Cs3NiS3 (P63/m) by DFT-r2SCAN => volumetric mass density 3.22 g/cm3, decomposition energy (negative if stable) 108 meV per atom, cohesive energy E_c 3.18 eV per atom
CsCl-type ruthenium monosilicide by HSEsol => volumetric mass density 8.92 g/cm3, decomposition energy (negative if stable) 9 meV per atom [measured: density 8.5 g/cm³ (β, B2)]
Ru3Ag (P4/mmm) by DFT-PBE => lowest Γ-point phonon frequency excluding acoustic modes (imaginary reported as negative) 101.1 cm^-1
triclinic Fe2CdSiO6 (P-1) by DFT-PBE => ΔH_f -1.66 eV per atom
monoclinic NaFeSe2O8 (C2/m) by DFT-PBE => largest site-resolved magnetic moment 3.75 Bohr magnetons, μ_0M 0.00 T, E(lowest non-FM order) − E(FM) -26 meV per magnetic atom
As3P (R-3m) by DFT (LDA) => calculated band gap 0.00 eV
tetragonal ScAgRbF6 (I-4m2) by r2SCAN+rVV10 => calculated band gap 0.78 eV
hexagonal LiGeBO4 (P63) by DFT-HSE06 => calculated band gap 6.24 eV
NaSn2I5 (I4/mcm) by DFT-HSE06 => calculated band gap 1.92 eV
tetragonal IrLaSi (I41md) by DFT-PBE => volume per atom 21.9 Å³ per atom [measured: IrLaSi (P213): volume 21.47 Å³/atom (diffraction)]
monoclinic calcium diantimonide (P21/m) by r2SCAN+rVV10, from the optical spectrum => free-carrier plasma energy 2.50 eV
α-germanium telluride (R3m), at p = 3 GPa by DFT-PBEsol => elastic tensor component C44 62.98 GPa, Hill-averaged Poisson ratio 0.210, longitudinal sound velocity v_l (polycrystalline) 4.203 km/s, aggregate shear-wave velocity V_S 2.545 km/s, θ_D from elastic constants 287.5 K [measured: GeTe (R3m) at ambient pressure: Poisson's ratio 0.27 (resonant ultrasound spectroscopy at room temperature), longitudinal speed of sound 2.98 km/s (polycrystal, 300 K, resonant ultrasound), transverse speed of sound 1.8 km/s (polycrystal, resonant ultrasound spectroscopy); GeTe (rhombohedral, R3m) at ambient pressure: Debye temperature 215.3 K (ceramic, 300 K, from elastic constants, derived from ultrasonic sound velocities)]
tetragonal SnIn2MgAs4 (I-42m) by r2SCAN+rVV10 (remark: without LO-TO splitting) => top zone-centre optical mode 296 cm^-1
InGaS2 (R3m), sheet, 1 layer by r2SCAN+D4 => calculated band gap 2.47 eV
tetragonal Nb2Si2CN (P4mm) by RPBE => volume per atom 11.8 Å³ per atom
TlSe-type thallium indium ditelluride by DFT-PBEsol => G_H 15.67 GPa, Young's modulus (Voigt–Reuss–Hill average) 39.37 GPa, elastic tensor component C11 40.59 GPa, elastic tensor component C12 17.70 GPa, elastic tensor component C13 16.73 GPa
cubic zinc sulphide, [111] axis strained uniaxially by -1.6% by PET-OMAD-S (machine-learned potential) => average κ_L at 300 K 44.33 W/m-K, in-plane (⊥ c) lattice thermal conductivity at 300 K 45.56 W/m-K, c-axis lattice thermal conductivity at 300 K 41.86 W/m-K, κ_l,avg (300 K, no isotope scattering) 51.85 W/m-K [measured: unstrained ZnS (F-43m): thermal conductivity 27.2 W/(m K) (298 K, multispectral-grade CVD), thermal conductivity 27 W/(m K) (m-ZnS grade), thermal conductivity 27 W/(m K) (300 K)]
wurtzite indium nitride, at p = 5 GPa by HSE06+D3(BJ) => calculated minimum vertical band gap 0.892 eV [measured: InN (P63mc) at ambient pressure: band gap 0.7 eV (300 K, direct)]
tetragonal ZnSrCl4 (I41/a) by r2SCAN+rVV10 => volumetric mass density 3.28 g/cm3, decomposition energy (negative if stable) -9 meV per atom, cohesive energy E_c 3.67 eV per atom
B2 cobalt aluminide by DFT-PBEsol => phonon contribution to the resistivity at T = 300 K along the best-conducting axis 3.77 uOhm cm, resistivity anisotropy ρ_max/ρ_min 1.00, ρ_ph(77 K) from Ziman's resistivity formula 0.29 uOhm cm, phonon-limited temperature coefficient of resistivity α (300 K) 0.42 % per K, τ_Drude(300 K) 79.6 fs, DFT-PBEsol intraband plasma frequency 4.04 eV
orthorhombic VCuS3 (Pnma) by DFT-r2SCAN => magnetic moment per atom 0.00 μB/atom
cubic Ca3CTe (Pm-3m) by DFT-HSE06 => magnetic moment per atom 0.00 μB/atom
B3 zinc oxide, (001) biaxial strain, ε_∥ = +2.4%, ε_⊥ = 0 by PBE+D3 => elastic strain energy 10.84 meV per atom, average in-plane stress (tensile positive) 5.640 GPa
(010)-oriented orthorhombic CoTiSi surface (Pnma), 5.5 Å thick film by DFT-PBEsol => DOS near E_F (about ±0.2 eV) 0.758 states/eV per atom